tetragonal HfO2 in P4_2/nmc, +0.5% (001) biaxial strain by GGA-PBEsol -> relative permittivity ε_r (electronic contribution, averaged over directions) 5.138 [experimental value: unstrained HfO2 (phase not stated): electronic permittivity 4 (refractive index squared)]
cubic Li8Se3S in Pm-3m by GGA-PBEsol -> relative permittivity ε_r (electronic contribution, averaged over directions) 4.317, directionally averaged lattice thermal conductivity κ_L at 300 K 7.088 W/m·K, lattice thermal conductivity (κ_xx + κ_yy + κ_zz)/3 at 300 K with one isotope per element 7.463 W/m·K, mean long-wavelength refractive index 2.078, birefringence Δn (n_e − n_o) 0.000
cubic BaSe in Fm-3m, lattice fixed to that of BaTe by GGA-PBEsol -> relative permittivity ε_r (electronic contribution, averaged over directions) 5.086, mean long-wavelength refractive index 2.255, birefringence Δn (n_e − n_o) 0.000 [experimental value: unstrained BaSe (cubic, Fm-3m): refractive index 2.268 (at 589 nm, 298 K); unstrained BaSe (rock-salt, Fm-3m): electronic permittivity 4.97]
cubic KLi3Br4 in Pm-3m by GGA-PBEsol -> relative permittivity ε_r (electronic contribution, averaged over directions) 3.179, mean long-wavelength refractive index 1.783, birefringence Δn (n_e − n_o) 0.000
NbCoSn in F-43m, -1.5% biaxial strain in the (001) plane by GGA-PBEsol (remark: doubtful) -> relative permittivity ε_r (electronic contribution, averaged over directions) 23.82, mean long-wavelength refractive index 4.881
MoSTe in P63mc by PBE+D3(BJ) -> relative permittivity ε_r (electronic contribution, averaged over directions) 16.46, mean long-wavelength refractive index 4.058
rock-salt PbTe, +1.5% (001) biaxial strain by GGA-PBEsol (remark: doubtful) -> relative permittivity ε_r (electronic contribution, averaged over directions) 28.90, mean long-wavelength refractive index 5.376 [experimental value: unstrained PbTe (Fm-3m): electronic permittivity 32.8, refractive index 5.5 (infrared)]
cubic Li4IBr3 in Pm-3m by DFT-LDA -> relative permittivity ε_r (electronic contribution, averaged over directions) 3.879, mean long-wavelength refractive index 1.969, birefringence Δn (n_e − n_o) 0.000
tetragonal InBN2 in P-4m2, -1% (001) biaxial strain by GGA-PBEsol (remark: doubtful) -> relative permittivity ε_r (electronic contribution, averaged over directions) 8.732, directionally averaged lattice thermal conductivity κ_L at 300 K 47.64 W/m·K, phonon thermal conductivity κ_ph in the plane normal to c at 300 K 52.94 W/m·K, c-axis phonon thermal conductivity κ_ph at T = 300 K 37.03 W/m·K, lattice thermal conductivity (κ_xx + κ_yy + κ_zz)/3 at 300 K with one isotope per element 48.23 W/m·K, mean long-wavelength refractive index 2.955
cubic K4ICl3 in Pm-3m by GGA-PBE -> relative permittivity ε_r (electronic contribution, averaged over directions) 2.401, mean long-wavelength refractive index 1.550, birefringence Δn (n_e − n_o) 0.000
tetragonal TiO2 in P4_2/nmc by GGA-PBE -> relative permittivity ε_r (electronic contribution, averaged over directions) 7.859, mean long-wavelength refractive index 2.803, birefringence Δn (n_e − n_o) -0.481 [experimental value: TiO2 (anatase, I41/amd): refractive index 2.55 (visible); TiO2 (rutile, P42/mnm): electronic permittivity 7.37 (weighted mean over directions), size of the birefringence 0.287 (mean value)]
orthorhombic SrTiO3 in Amm2, under 4.5 GPa pressure by GGA-PBEsol -> relative permittivity ε_r (electronic contribution, averaged over directions) 6.317, mean long-wavelength refractive index 2.513 [experimental value: SrTiO3 (Pm-3m) at ambient pressure: electronic permittivity 6.1 (refractive index squared), refractive index 2.409 (single crystal, at 589 nm)]
cubic Al4SbAs3 in P-43m by DFT-LDA (remark: doubtful) -> relative permittivity ε_r (electronic contribution, averaged over directions) 10.56, mean long-wavelength refractive index 3.250
zinc-blende GaP in F-43m by PBE+D4 -> relative permittivity ε_r (electronic contribution, averaged over directions) 10.33, mean long-wavelength refractive index 3.214, birefringence Δn (n_e − n_o) 0.000 [experimental value: electronic permittivity 9.11 (zincblende, 300 K, derived from refractive index data), refractive index 3.31]
cubic Ga3BP4 in P-43m by GGA-PBEsol (remark: doubtful) -> relative permittivity ε_r (electronic contribution, averaged over directions) 11.16, mean long-wavelength refractive index 3.341
tetragonal KCuTe in P4/nmm by GGA-PBEsol (remark: doubtful) -> relative permittivity ε_r (electronic contribution, averaged over directions) 8.397, mean long-wavelength refractive index 2.898
tetragonal ZnO in P4_2/mnm, +1% (001) biaxial strain by GGA-PBEsol (remark: doubtful) -> relative permittivity ε_r (electronic contribution, averaged over directions) 5.455, mean long-wavelength refractive index 2.336 [experimental value: unstrained ZnO (P63mc): electronic permittivity 3.72, refractive index 2.01 (at 633 nm)]
rock-salt NaF, -2% (111) biaxial strain by GGA-PBEsol -> relative permittivity ε_r (electronic contribution, averaged over directions) 1.892, mean long-wavelength refractive index 1.375, birefringence Δn (n_e − n_o) 0.004 [experimental value: unstrained NaF (Fm-3m): electronic permittivity 1.74, refractive index 1.34]
Cu2O in Pn-3m, at 20 GPa by GGA-PBEsol (remark: doubtful) -> relative permittivity ε_r (electronic contribution, averaged over directions) 13.63, mean long-wavelength refractive index 3.692 [experimental value: Cu2O (Pn-3m) at ambient pressure: electronic permittivity 6.46, refractive index 2.787 (at 589 nm)]
CdMg2ZnO4 in Amm2 by GGA-PBEsol -> relative permittivity ε_r (electronic contribution, averaged over directions) 3.891, mean long-wavelength refractive index 1.972
cubic K4ClF3 in Pm-3m by GGA-PBE -> relative permittivity ε_r (electronic contribution, averaged over directions) 2.028, mean long-wavelength refractive index 1.424, birefringence Δn (n_e − n_o) 0.000
rock-salt SrS in Fm-3m by GGA-PBEsol -> relative permittivity ε_r (electronic contribution, averaged over directions) 4.848, mean long-wavelength refractive index 2.202, birefringence Δn (n_e − n_o) 0.000 [experimental value: electronic permittivity 4.4 (rock-salt), refractive index 2.107 (at 589 nm, 298 K)]
tetragonal ScGaAl2N4 in P4mm by GGA-PBEsol (remark: doubtful) -> relative permittivity ε_r (electronic contribution, averaged over directions) 9.014, mean long-wavelength refractive index 3.002
AlB2N2P in I-4m2 by GGA-PBEsol (remark: doubtful) -> relative permittivity ε_r (electronic contribution, averaged over directions) 7.476, directionally averaged lattice thermal conductivity κ_L at 300 K 65.09 W/m·K, phonon thermal conductivity κ_ph in the plane normal to c at 300 K 73.58 W/m·K, c-axis phonon thermal conductivity κ_ph at T = 300 K 48.12 W/m·K, lattice thermal conductivity (κ_xx + κ_yy + κ_zz)/3 at 300 K with one isotope per element 66.98 W/m·K, mean long-wavelength refractive index 2.734
trigonal BeCdSSe in P3m1 by GGA-PBEsol (remark: doubtful) -> relative permittivity ε_r (electronic contribution, averaged over directions) 6.716, directionally averaged lattice thermal conductivity κ_L at 300 K 4.298 W/m·K, phonon thermal conductivity κ_ph in the plane normal to c at 300 K 4.226 W/m·K, c-axis phonon thermal conductivity κ_ph at T = 300 K 4.443 W/m·K, lattice thermal conductivity (κ_xx + κ_yy + κ_zz)/3 at 300 K with one isotope per element 4.356 W/m·K, mean long-wavelength refractive index 2.592
YTaS4 in P2/c by GGA-PBEsol (remark: doubtful) -> relative permittivity ε_r (electronic contribution, averaged over directions) 10.70, mean long-wavelength refractive index 3.271
trigonal KAgBr2 in P-3m1 by PBE+D3 -> relative permittivity ε_r (electronic contribution, averaged over directions) 3.665, mean long-wavelength refractive index 1.914, birefringence Δn (n_e − n_o) -0.082
cubic K7NaO4 in P-43m by GGA-PBEsol -> relative permittivity ε_r (electronic contribution, averaged over directions) 3.235, mean long-wavelength refractive index 1.799, birefringence Δn (n_e − n_o) 0.000
Na8S3O in Pm-3m by GGA-PBEsol -> relative permittivity ε_r (electronic contribution, averaged over directions) 3.577, mean long-wavelength refractive index 1.891, birefringence Δn (n_e − n_o) 0.000
cubic Ba4S3O in Pm-3m by GGA-PBEsol -> relative permittivity ε_r (electronic contribution, averaged over directions) 4.989, mean long-wavelength refractive index 2.233, birefringence Δn (n_e − n_o) 0.000
trigonal ZnCd3S2Se2 in P3m1 by GGA-PBEsol (remark: doubtful) -> relative permittivity ε_r (electronic contribution, averaged over directions) 7.078, mean long-wavelength refractive index 2.660
rhombohedral La2ScAlO6 in R-3 by GGA-PBEsol -> relative permittivity ε_r (electronic contribution, averaged over directions) 4.978, mean long-wavelength refractive index 2.231, birefringence Δn (n_e − n_o) -0.071